DFT results

PBEsol predicts that InGaP2 (Pmn21) (remark: without LO-TO splitting) has a maximum zone-center phonon frequency (no LO-TO splitting) of 364 1/cm. In experiments on InGaP2 (alloy, F-43m), the highest zone-centre phonon is 372 cm⁻¹ (infrared transmission).

r2SCAN gives YCo₂RuC (P4/mmm, #123) a density of electronic states at εF of 0.44 per eV per atom.

r2SCAN predicts that hexagonal BaTiS3 (P63/mmc) has an imaginary part of the interband dielectric function at 3 eV of 4.3 and an imaginary part of the interband dielectric function at 5 eV of 4.7.

PBE predicts that Nb₂SnC MAX phase (P6₃/mmc, #194) has a volume per atom of 16 Å^3/atom.

r2SCAN gives Cu5Ge (P-62m) a plasma frequency anisotropy ωp,mid/ωp,max along the principal axes of 0.83, a total solar absorptance of a smooth, flat surface of 27 %, a light transmittance τv of a layer of thickness 10 nm under daylight illumination of 35 %, a plasmonic figure of merit −ε′/ε″ at 633 nm of 1.31, an optical reflectance for 633 nm light of 76 % and an absolute reflectance anisotropy between polarizations at 633 nm of 11 points.

r2SCAN predicts that ScMn₃C₂ (Amm2, #38) has an imaginary part of the interband dielectric function at 0.5 eV of 30, an imaginary part of the interband dielectric function at 0.75 eV of 24, an imaginary part of the interband dielectric function at 1 eV of 21, an imaginary part of the interband dielectric function at 1.25 eV of 22, an imaginary part of the interband dielectric function at 1.5 eV of 22 and an imaginary part of the interband dielectric function at 2 eV of 19.

r²SCAN+rVV10 predicts that Hf₂ZrS₆ (C2/m, #12) has a per-axis rms displacement of Hf atoms from equilibrium at 0 K of 0.035 Å, a per-axis rms displacement of Zr atoms from equilibrium at 0 K of 0.042 Å and a per-axis rms displacement of S atoms from equilibrium at 0 K of 0.049 Å.

r2SCAN predicts that Cr₅CoRh₆ (Immm, #71) has a plasma frequency of 3.43 eV, a r.m.s. Fermi speed of 2.67 ×10⁵ m/s, a resistivity–mean free path product (ρλ) of 12.3 ×10⁻¹⁶ Ω m², a lowest free-carrier plasma energy of 3.10 eV, a maximum plasma frequency of 3.91 eV and a ρ × λ (best axis) of 9.58 ×10⁻¹⁶ Ω m².